Calculated properties

[r2SCAN] Sm5Si3C [P6_3/mcm, hexagonal]: ε″ (interband, 0.5 eV) = 28, ε″ (interband, 0.75 eV) = 26, ε″ (interband, 1 eV) = 30, ε″ (interband, 1.25 eV) = 17, ε″ (interband, 1.5 eV) = 16, ε″ (interband, 2 eV) = 16
[optB88-vdW] Ba2TiNbO6 [P4/mmm], neutral Ti interstitial, 30-atom cell: density of states within about 0.4 eV of the Fermi energy = 0.330 states/eV per atom
[r2SCAN] Sn7S5Se2 [R-3m, rhombohedral]: formation energy = -0.40 eV atom⁻¹
[r2SCAN with HSE06 band edges] SnMgAg2S4 [I-4, tetragonal], Sn_Mg defect, in the growth limit that most favours this defect (remark: further charges may be stable): formation energy E_f of the defect with charge +2 for a Fermi level at the top of the valence band = -0.85 eV, formation energy E_f of the defect with charge +1 for a Fermi level at the top of the valence band = 0.07 eV, formation energy E_f of the defect with charge 0 for a Fermi level at the top of the valence band = 1.22 eV
[r2SCAN] Sn5Mg3 [P4/mmm, tetragonal]: R at λ = 450 nm = 81 %, R at λ = 550 nm = 82 %, R at λ = 633 nm = 84 %, R at λ = 650 nm = 84 %
[r2SCAN] PbSr2O4 [Pbam, orthorhombic]: electron band mass = 0.41 m_e
[HSE06 with spin–orbit coupling] CaMg3(CO3)4 [R32], holes (remark: The holes are so heavy that they may hop rather than move in bands, which the calculation assumes): Seebeck coefficient (1e+18 cm⁻³ doping, 600 K) = 800 μV/K, Seebeck coefficient (1e+19 cm⁻³ doping, 600 K) = 603 μV/K, Seebeck coefficient (1e+20 cm⁻³ doping, 600 K) = 404 μV/K, Seebeck coefficient (1e+21 cm⁻³ doping, 600 K) = 200 μV/K
[r2SCAN with HSE06 band edges] TiBa2OF6 [Cc, monoclinic], Va_Ba defect, site 4a: 0 0.12 0 (remark: further charges may be stable): unpaired-spin count for q = +2 = 0.00, unpaired-spin count for q = +1 = 1, unpaired-spin count for q = -1 = 1, unpaired-spin count for q = -2 = 0.00
[HSE06] amorphous Ta2O5, interstitial Cl, mean over sites (remark: this method failed its lab check; a learned potential made the glass): defect U_eff, charge state 0 = -1.13 eV
[r2SCAN] U4Os7B6 [Im-3m]: largest atom-resolved magnetic moment = 0.75 μ_B, net magnetization = 0.13 T, magnitude of the spin polarization at the Fermi level = 27 %, E(lowest non-FM order) − E(FM) = 39 meV per magnetic atom
[r2SCAN+rVV10] stannite-type HgCu2GeTe4: main component Vzz of the EFG tensor at Cu = -0.68 ×10²¹ V/m², copper electric field gradient (EFG) asymmetry parameter = 0.00, magnitude of the Cu quadrupole coupling constant = 3.60 MHz, highest NQR transition frequency for Cu = 1.80 MHz, germanium electric field gradient (EFG) asymmetry parameter = 0.00
[r2SCAN+rVV10] In2Te3(0001) surface [P-3m1, trigonal]: workfunction = 5.59 eV
[OFR2] Sn2Au [Fm-3m, cubic]: volume = 24.8 Å3/atom; vs experiment: Sn2Au (Pbca): volume = 23.88 Å³/atom (diffraction)
[r2SCAN] Dy3NiSi2 [Pnma]: number of 5d electrons per dysprosium atom in filled states = 2.1, DOS-weighted average of E − EF over occupied Dy 5d states = -2.18 eV, number of 3d electrons per nickel atom in filled states = 8.8, DOS-weighted average of E − EF over occupied Ni 3d states = -2.14 eV, number of 3p electrons per silicon atom in filled states = 3.2, DOS-weighted average of E − EF over occupied Si 3p states = -2.29 eV
[r2SCAN] Al2InTi3 [P4/mmm, tetragonal]: worst-axis ρ0λ = 39.5 ×10⁻¹⁶ Ω m²
[r2SCAN shifted to the HSE06 gap] CuLa2SbS5 [Ima2, orthorhombic]: refractive index in the long-wavelength limit = 2.99, ε_inf = 8.94, index of refraction n for 589 nm light = 3.37, long-wavelength birefringence = 0.122, optical anisotropy Δn (589 nm) = 0.194, photon energy at which the direct absorption coefficient reaches 1 μm⁻¹ = 2.51 eV
[r2SCAN+rVV10] RbSb2 [C2/m, monoclinic], for T = 600 K: frequency ω at which the normalized cumulative κL reaches 50% = 28 1/cm, frequency ω at which the normalized cumulative κL reaches 90% = 69 1/cm
[r2SCAN+U] ZrCrO4 [P2/c, monoclinic]: maximum phonon frequency = 796 1/cm, mean vibrational frequency = 397 1/cm, TD derived from the average phonon frequency = 762 K, max. phononic bandgap width = 0 1/cm, zero-point energy = 73.9 meV atom⁻¹, cv at 298 K = 0.527 J/g·K
[HSE06] glassy indium-oxygen (40 at.% In and 60 at.% O), F_i defect (remark: this method failed its lab check; a learned potential made the glass): SD of the (0/-1) level above EV over sites = 0.26 eV
[r2SCAN] ZnTe, diffusion of interstitial antimony, zinc-blende, singly positive (remark: this method missed its lab check): activation energy for 3D migration = 0.66 eV
[r2SCAN with HSE06 band edges] HgAg2SiS4 [Pmn2_1, orthorhombic], Va_Ag defect, in the growth limit that most favours this defect: formation energy with the Fermi level at midgap = 0.10 eV
[r2SCAN] Ru2BiLuO7 [Imma, orthorhombic]: magnetic moment = 0.00 μB per atom
[r2SCAN] MgP [P4_2/mnm, tetragonal]: maximum phonon frequency = 447 1/cm, mean vibrational frequency = 252 1/cm, TD derived from the average phonon frequency = 484 K, max. phononic bandgap width = 57 1/cm, zero-point energy = 46.9 meV atom⁻¹, cv at 298 K = 0.787 J/g·K
[r2SCAN+rVV10 with HSE06 band edges] orthorhombic YCuS2(100)/tetragonal HgCdTe2(001) [zincblende (100)] interface: valence-band offset (YCuS2 minus HgCdTe2) = -1.25 eV, conduction-band offset (YCuS2 minus HgCdTe2) = 0.97 eV